DFT results

## t-ZrO2, ε_[001] = +1%, uniaxial
MS-B86bl results
mean atomic volume: 11.6 A^3/atom
measured: unstrained ZrO2 (P42/nmc): volume 11.16 Å³/atom (diffraction)

## TbCu2Ge2 in I4/mmm, no. 139
r²SCAN results
DOS at EF: 0.23 per eV per atom

## titanite-type CaAlTaO5
r2SCAN+D3(BJ) results
remark: doubtful: it includes the strain energy of another functional's geometry
formation energy: -3.34 eV/atom

## Fe13Pt3 in Amm2, no. 38
r²SCAN results
formation energy: -0.14 eV/atom

## C7H12O10PbS in P-1, no. 2
r2SCAN+rVV10 results
pressure derivative of the band gap: -37.7 meV/GPa
calculated dE_g/d ln V: 1.14 eV
calculated direct-gap volume deformation potential aV: 0.15 eV
incompressibility K: 30.2 GPa

## W3MoN4 in P-6m2
HISS+SOC results
N(E) within ~0.2 eV of EF: 0.384 states/eV per atom

## Pd15CuBi4 in P4/mmm
r²SCAN results
interband ε2 averaged over 800–2500 nm: 50

## SrYCuSe3 in Cmcm
r²SCAN results
zz component of the Sr electric-field-gradient tensor in its principal axis system: -2.27 ×10²¹ V/m²
quadrupole asymmetry parameter for strontium: 0.92
size of the Sr NMR quadrupolar coupling CQ: 16.7 MHz
highest NQR transition frequency for Sr: 2.59 MHz
zz component of the Y electric-field-gradient tensor in its principal axis system: -0.74 ×10²¹ V/m²
quadrupole asymmetry parameter for yttrium: 0.57

## ZrP in Fm-3m
r²SCAN results
shear modulus: 84 GPa
Young's modulus: 210 GPa

## Ti5RhSb2 in I4/mcm, no. 140
r²SCAN results
d ln M/d ln V: 4.04
incompressibility K: 120 GPa

## PbInI2Cl in Cmcm, no. 63
HSE06 results
calculated smallest direct gap: 2.81 eV
calculated band gap in the presence of spin-orbit coupling: 2.06 eV
calculated direct gap Eg,dir with spin-orbit coupling included: 2.06 eV

## orthorhombic ZrGe2 (010)/tetragonal AgYTe2 (100) interface
r2SCAN+rVV10 results
remark: this method failed a lab check: work of separation
W_sep: 1.25 J/m^2

## Ag5In2F12 in C2/m, no. 12
HSE06 results
calculated bandgap: 1.72 eV

## P28S5 in Pc
r2SCAN+rVV10 results
barrier height for layer gliding: 1.64 meV/Å^2

## amorphous Te0.83Ag0.11Ge0.06
r2SCAN+rVV10 results
remark: a learned potential made the glass
material density: 6.147 g/cm3
Young's modulus: 24.564 GPa
average coordination number: 2.968
average bond length: 2.840 Å
formation energy per atom: 0.082 eV/atom

## B6O in R-3m, no. 166
vdW-DF2 results
B0: 219 GPa
measured: bulk modulus 228 GPa